Simulation summary

Calculations on GaH$_2$P$_3$O$_{10}$ (space group P2$_1$/c, no. 14) with r2SCAN yield a formation energy relative to the convex hull of 0.0 meV atom⁻¹, an E$_{coh}$ of 4.96 eV/atom and a density of 2.97 g cm⁻³.
With r2SCAN, we obtain for GaAgSrF$_6$ (space group P-31c, no. 163) a formation energy relative to the convex hull of 68 meV atom⁻¹, an E$_{coh}$ of 4.35 eV/atom and a density of 4.81 g cm⁻³.
Calculations on C$_{12}$H$_{13}$NO$_4$ (space group P-1, no. 2) with r²SCAN+rVV10 yield a formation energy relative to the convex hull of 201 meV atom⁻¹, an E$_{coh}$ of 4.93 eV/atom and a density of 1.45 g cm⁻³.
With r²SCAN+rVV10, we obtain for TiAg$_2$K$_2$Te$_4$ (space group C222, no. 21) a formation energy relative to the convex hull of 0.0 meV atom⁻¹, an E$_{coh}$ of 3.37 eV/atom, a density of 4.91 g cm⁻³ and a DFT+SOC formation energy of -0.793 eV/atom.
Calculations on CuRbTe (space group P-6m2, no. 187) with r²SCAN+rVV10 yield a formation energy relative to the convex hull of 14 meV atom⁻¹, an E$_{coh}$ of 3.16 eV/atom, a density of 5.06 g cm⁻³ and a DFT+SOC formation energy of -0.668 eV/atom.
Calculations on Zr$_4$CS (space group C2/m, no. 12) with r2SCAN yield a formation energy relative to the convex hull of 80 meV atom⁻¹, an E$_{coh}$ of 6.51 eV/atom and a density of 5.98 g cm⁻³.
With r²SCAN+rVV10, we obtain for MnSe$_5$ (space group P2/m, no. 10) a formation energy relative to the convex hull of 102 meV atom⁻¹, an E$_{coh}$ of 3.07 eV/atom and a density of 5.50 g cm⁻³.
Calculations on LaFrF$_4$ (space group Pnma, no. 62) with r2SCAN yield a formation energy relative to the convex hull of 0.0 meV atom⁻¹, a density of 6.47 g cm⁻³ and a DFT+SOC formation energy of -3.945 eV/atom.
Calculations on Ca$_3$Cu$_2$NiP$_4$O$_{16}$ (space group P2$_1$, no. 4) with r²SCAN+U yield a formation energy relative to the convex hull of 0.0 meV atom⁻¹ and a density of 3.58 g cm⁻³.
With r2SCAN, we obtain for Cu10Mn2Sb4S13 (space group I-42m) a formation energy relative to the convex hull of 47 meV atom⁻¹, an E$_{coh}$ of 3.62 eV/atom, a density of 4.88 g cm⁻³ and a DFT+SOC formation energy of -0.379 eV/atom.
Calculations on C$_{12}$H$_{10}$Br$_2$HgN$_2$ (space group P-1, no. 2) with r²SCAN+rVV10 yield a formation energy relative to the convex hull of 246 meV atom⁻¹, an E$_{coh}$ of 4.83 eV/atom, a density of 2.85 g cm⁻³ and a DFT+SOC formation energy of -0.044 eV/atom.
With r2SCAN, we obtain for ErBaF$_5$ (space group C2/c, no. 15) (remark: 4f levels left out) a formation energy relative to the convex hull of 6 meV atom⁻¹ and a density of 6.47 g cm⁻³.
With r²SCAN+rVV10, we obtain for C12H7ClFN3 (space group P-1) a formation energy relative to the convex hull of 350 meV atom⁻¹, an E$_{coh}$ of 5.27 eV/atom and a density of 1.65 g cm⁻³.
Calculations on Cr$_4$Nb$_2$Si$_5$ (space group Ibam, no. 72) with r2SCAN (remark: One compound that might be among its lowest competing phases, Nb3Cr8Si8 (from the Materials Project, space group Pnma, with 76 atoms in its primitive cell), went uncalculated, so the energy above the hull may be too low) yield a formation energy relative to the convex hull of 0.0 meV atom⁻¹.
Calculations on ordered Ga$_{0.75}$Al$_{0.25}$N (space group Cm, no. 8) with r2SCAN yield a formation energy relative to the convex hull of 4 meV atom⁻¹, an E$_{coh}$ of 4.80 eV/atom and a density of 5.45 g cm⁻³.
With r2SCAN, we obtain for MnLi$_2$S$_2$ (space group Ibam, no. 72) a formation energy relative to the convex hull of 65 meV atom⁻¹, an E$_{coh}$ of 3.75 eV/atom and a density of 2.53 g cm⁻³.
Experiment gives KGdO2 (α-NaFeO2 type, R-3m) a density of 5.73 g/cm³ (X-ray density). With r2SCAN, we obtain for KGdO2 (space group P63/mmc) a formation energy relative to the convex hull of 0.0 meV atom⁻¹, an E$_{coh}$ of 5.55 eV/atom and a density of 5.70 g cm⁻³.
With r2SCAN, we obtain for K3MoO3(PO4) (space group C2/m) a formation energy relative to the convex hull of 0.0 meV atom⁻¹, an E$_{coh}$ of 5.00 eV/atom and a density of 3.21 g cm⁻³.
Calculations on Cs$_2$PdSe$_2$O$_6$ (space group C2/m, no. 12) with r2SCAN yield a formation energy relative to the convex hull of 52 meV atom⁻¹, an E$_{coh}$ of 3.68 eV/atom and a density of 4.36 g cm⁻³.
With r²SCAN+rVV10, we obtain for Rb2AlBS4 (space group Fddd) a formation energy relative to the convex hull of 77 meV atom⁻¹, an E$_{coh}$ of 4.20 eV/atom and a density of 2.73 g cm⁻³.
With r²SCAN+rVV10, we obtain for TaBr$_2$F$_2$ (space group Immm, no. 71) a formation energy relative to the convex hull of 0.0 meV atom⁻¹, an E$_{coh}$ of 4.83 eV/atom, a density of 5.94 g cm⁻³ and a DFT+SOC formation energy of -2.211 eV/atom.
With r2SCAN, we obtain for RhZnAc$_2$O$_6$ (space group P2$_1$/c, no. 14) a formation energy relative to the convex hull of 0.0 meV atom⁻¹, an E$_{coh}$ of 5.60 eV/atom, a density of 9.20 g cm⁻³ and a DFT+SOC formation energy of -2.495 eV/atom.
Calculations on Ba$_4$SiAs$_4$ (space group P4$_2$/nmc, no. 137) with r²SCAN+rVV10 yield a formation energy relative to the convex hull of 31 meV atom⁻¹, an E$_{coh}$ of 4.09 eV/atom and a density of 4.92 g cm⁻³.
Calculations on K$_3$LaP$_2$O$_8$ (space group P2$_1$/m, no. 11) with r2SCAN yield a formation energy relative to the convex hull of 0.0 meV atom⁻¹, an E$_{coh}$ of 5.40 eV/atom and a density of 3.62 g cm⁻³.
With r²SCAN+U, we obtain for Cu$_3$B$_6$O$_{12}$·H$_2$O (space group Fdd2, no. 43) a formation energy relative to the convex hull of 21 meV atom⁻¹ and a density of 4.09 g cm⁻³.
Calculations on Cs2LiCo(CN)6 (space group Fm-3m) with r2SCAN yield a formation energy relative to the convex hull of 49 meV atom⁻¹, an E$_{coh}$ of 5.39 eV/atom and a density of 2.83 g cm⁻³.
Calculations on Pr$_3$CeK$_4$S$_8$ (space group R-3m, no. 166) with r²SCAN+rVV10 yield a formation energy relative to the convex hull of 0.0 meV atom⁻¹, a density of 3.62 g cm⁻³ and a net magnetisation (Pr-4f moments not included) of 1 μB per formula unit.
Calculations on Na$_3$K$_2$SiP$_3$ (space group Pnma, no. 62) with r²SCAN+rVV10 yield a formation energy relative to the convex hull of 0.0 meV atom⁻¹, an E$_{coh}$ of 2.86 eV/atom and a density of 1.98 g cm⁻³.
Calculations on LaSiP$_3$ (space group Pna2$_1$, no. 33) with r2SCAN yield a formation energy relative to the convex hull of 0.0 meV atom⁻¹, an E$_{coh}$ of 4.63 eV/atom and a density of 3.90 g cm⁻³.
With r2SCAN, we obtain for Pu$_2$LaLi$_3$S$_6$ (space group C2/m, no. 12) a formation energy relative to the convex hull of 30 meV atom⁻¹, an E$_{coh}$ of 4.71 eV/atom, a density of 5.25 g cm⁻³ and a DFT+SOC formation energy of -1.955 eV/atom.
Calculations on CoNiO$_3$ (space group P-1, no. 2) with r²SCAN+U yield a formation energy relative to the convex hull of 67 meV atom⁻¹ and a density of 6.02 g cm⁻³.
Calculations on Am2(C2O4)3·6H2O (space group P-1) with r²SCAN+rVV10 yield a formation energy relative to the convex hull of 29 meV atom⁻¹, an E$_{coh}$ of 4.90 eV/atom, a density of 3.75 g cm⁻³ and a DFT+SOC formation energy of -1.463 eV/atom.